- ordered Ta0.25Nb0.75S2 (space group #44), at 3 GPa: r2SCAN+D3(BJ) density of states within about 0.4 eV of the Fermi level 0.644 states/eV per atom
- Ca2Pd9Bi (space group P4/mmm): r²SCAN plasma frequency 3.11 eV, rms Fermi velocity 3.15 ×10⁵ m/s, resistivity times mean free path 18.5 ×10⁻¹⁶ Ω m², lowest plasma frequency 2.88 eV, highest plasma frequency 3.21 eV, resistivity times mean free path along best axis 17.7 ×10⁻¹⁶ Ω m²
- SrSe2 (space group #140): HSE06+SOC undoped Seebeck coefficient (a, 900 K) -66 μV/K, undoped Seebeck coefficient (c, 900 K) -78 μV/K
- Na3Ga(HPO4)(PO4)(OH) (space group #12): r²SCAN shear modulus 32.3 GPa, Young's modulus 83.0 GPa, Poisson ratio 0.29, density 3.00 g/cm³, hydrostatic bulk modulus 63.4 GPa, universal anisotropy index 0.38
- Na3TaF8 (space group C2/c): r²SCAN energy above hull 0.0 meV/atom, cohesive energy 4.86 eV/atom, density 4.57 g/cm³, formation energy with spin-orbit coupling -3.341 eV/atom
- PmDyV2O8 (space group #119): HSE06 (remark: 4f levels left out) theoretical least direct gap 4.50 eV
- Ba2Au4ZnIn3 (space group P-4m2): r²SCAN states at the Fermi level per eV per atom of its element (Ba 5d) 0.87, states at the Fermi level per eV per atom of its element (Au 5d) 0.095, states at the Fermi level per eV per atom of its element (Zn 3d) 0.007, states at the Fermi level per eV per atom of its element (In 5s) 0.069, states at the Fermi level per eV per atom of its element (In 5p) 0.96
- La3RhGa (space group #12): r²SCAN theoretical band gap 0.00 eV
- Y2CrVO8 (space group #22): r2SCAN+U elastic constant (C11) 321 GPa, elastic constant (C12) 86.0 GPa, elastic constant (C13) 91.9 GPa, elastic constant (C22) 161 GPa, elastic constant (C23) 130 GPa, elastic constant (C33) 168 GPa
- CuCr4GeS8 (space group #216), at 300 K: r²SCAN frequency below which heat is carried (50%) 59 cm-1, frequency below which heat is carried (90%) 155 cm-1
- K2Ni2PuS4 (space group C2/m): r²SCAN states at Fermi level with spin-orbit coupling 0.51 per eV per atom
- rock-salt strontia (space group #225), +3% biaxial strain in the (110) plane: r²SCAN volume 18.0 Å³/atom; vs experiment: unstrained SrO (Fm-3m): volume 17.01 Å³/atom (diffraction)